GaSiTe3 (#12); rVV10; lowest optical phonon at the zone centre (negative if imaginary): 40.67 cm⁻¹
C20H22B2N2O14 (#2); r2SCAN+rVV10; elastic constant (C44): 10.8 GPa; elastic constant (C55): 16.3 GPa; elastic constant (C66): 7.2 GPa; elastic constant (C14): -2.0 GPa; elastic constant (C15): 4.5 GPa; elastic constant (C16): -0.3 GPa
chromium disilicide (#123); GGA-PBEsol (remark: not the ground state); volume: 13 Å³/atom; vs experiment: CrSi2 (P6422): volume = 12.02 Å³/atom (diffraction)
Sr2BiScO6 (P21/c), Sr vacancy, in the growth that favours it most; r2SCAN with HSE06 band edges; formation energy with Fermi level at valence band top (charge +2): 2.73 eV; formation energy with Fermi level at valence band top (charge +1): 3.40 eV; formation energy with Fermi level at valence band top (charge -1): 5.76 eV; formation energy with Fermi level at valence band top (charge -2): 6.95 eV
Er(ClO4)3·H2O (P-1); r2SCAN meta-GGA; electrons per atom (filled shells, O 2p): 4.7; band centre from the valence band top (filled shells, O 2p): -2.85 eV
GeSn3S6Te2 (#156), +2.25% shear strain between [11-20] and [1-100]; r2SCAN+D3(BJ) (remark: doubtful: the average over energy may be far from the value at the Fermi level itself, and can even change the other way); density of states within about 0.4 eV of the Fermi level: 0.236 states/eV per atom
tristrontium aluminate (#161); HSE06 hybrid DFT; computed band gap: 5.2 eV; vs experiment: Sr3Al2O6 (Pa-3): band gap = 6.3 eV
HfSbSe4 (#12); r2SCAN+rVV10; energy of formation: -0.8 eV/atom
Ni2TaS3 (#11); r2SCAN+rVV10; bulk modulus: 50 GPa
(AlxSc1−x)2O3 (x = 0.875) (#167), random solid solution; r2SCAN meta-GGA; energy of formation: -3.3 eV/atom
Na5H7Se4O18 (#2); HSE06 hybrid DFT; computed least direct gap: 5.72 eV; computed band gap with spin-orbit coupling: 5.72 eV
LuYO4 (#8); an optimally tuned hybrid (PBE-based); tuned share of exact exchange at short range: 34.0 %; spread of the Wannier function that it's tuned on: 1.97 Å²
Nb2SnO5 (#1); r2SCAN+rVV10; net moment: 0.0 μB/atom
C49 zirconium disilicide (010)/cubic zinc gallate (100); r2SCAN+rVV10; shortest distance across: 1.98 Å
Al3GaAs3Sb (#156), +2.4% biaxial strain in the (0001) plane; r2SCAN meta-GGA; lowest optical phonon at the zone centre (negative if imaginary): 48.22 cm⁻¹
BiRh2Ca2 (#15); r2SCAN meta-GGA; nearest neighbours (Rh–Rh): 2.57 Å; nearest neighbours (Rh–Bi): 2.71 Å; nearest neighbours (Ca–Rh): 3.04 Å
beta-TeO2 (Pbca); diffusion Monte Carlo on cohesion (with LDA's fixed nodes, against r2SCAN+rVV10); correction by diffusion Monte Carlo to the cohesive energy: -0.32 eV per atom
Hg2CdZnSe4 (P-42m); HSE06 hybrid DFT; computed least direct gap: 0.79 eV
Ba2H2Br3Cl (#6); PET-OMat-S (machine-learned potential); shear modulus (Hill average): 8.51 GPa; Young's modulus (Hill average): 22.91 GPa; highest zone-centre vibration of the computed cell: 4250 cm⁻¹; energy of mixing from BaHBr2 and BaHCl2 in the P2/m structure: 6.195 meV/atom; Poisson's ratio (Hill average): 0.347; longitudinal speed of sound in a polycrystal: 3.030 km/s
SnPdAs (#216); r2SCAN meta-GGA; electrons per atom (filled shells, Pd 4d): 9.2; band centre from the Fermi level (filled shells, Pd 4d): -3.63 eV; electrons per atom (filled shells, Sn 5s): 1.6; band centre from the Fermi level (filled shells, Sn 5s): -7.02 eV; electrons per atom (filled shells, Sn 5p): 2.2; band centre from the Fermi level (filled shells, Sn 5p): -3.61 eV
RhZrSb (#216); r2SCAN meta-GGA; powder d: 27.6 pm/V; largest d with pump and harmonic polarised alike: 37.7 pm/V; refractive index: 3.883; Miller ratio: 0.010 pm/V
CuTb2LiO2Se2 (#115); r2SCAN meta-GGA; quadrupole coupling size (Cu): 4.03 MHz; highest NQR line (Cu): 2.02 MHz; field gradient Vzz (Se): 7.63 ×10²¹ V/m²; field gradient's asymmetry (Se): 0.85
Al6P3AsSb2 (#156), -0.5% uniaxial strain along [0001]; PET-MAD-S 1.6 (machine-learned potential); volume: 24 Å³/atom
MoN (P63/mmc); r2SCAN meta-GGA; bulk modulus: 372 GPa; vs experiment: MoN (P63mc): bulk modulus = 360 GPa (polycrystal, ultrasonic velocities)
Sn2Au3Ca3 (#63); r2SCAN meta-GGA; states at the Fermi level: 0.55 per eV per atom
PrAg7O12 (Im-3), +0.75% uniaxial strain along [110]; MS-PBEl; density of states within about 0.4 eV of the Fermi level: 0.302 states/eV per atom
SnGaPd4 (#62); r2SCAN meta-GGA; energy of formation: -0.6 eV/atom
Sn2CdMgAs4 (#82); r2SCAN+rVV10; lattice thermal conductivity in its best direction at 300 K by the Boltzmann equation in r2SCAN: 7.63 W/(m K)
InMgSi (#11); r2SCAN meta-GGA; interband ε2 (3 eV): 23; interband ε2 (5 eV): 5.0
C12H32N2O20P4Sn6 (#2); r2SCAN+rVV10; mean electron mass: 2.10 m_e
zinc dinitrate (#148), electrons as charge carriers; HSE06 + spin-orbit coupling (remark: The electrons are so heavy that they may hop rather than move in bands, which the calculation assumes); Seebeck coefficient at 900 K (doping 1e+18 per cm³): -866 μV/K; Seebeck coefficient at 900 K (doping 1e+19 per cm³): -668 μV/K; Seebeck coefficient at 900 K (doping 1e+20 per cm³): -470 μV/K; Seebeck coefficient at 900 K (doping 1e+21 per cm³): -273 μV/K
BiAuCa (#186); r2SCAN+rVV10; sunlight absorbed by an opaque piece: 51 %; daylight through a 10 nm film: 18 %; width of hyperbolic range: 0.00 eV; mean interband ε2 from 800 to 2500 nm: 12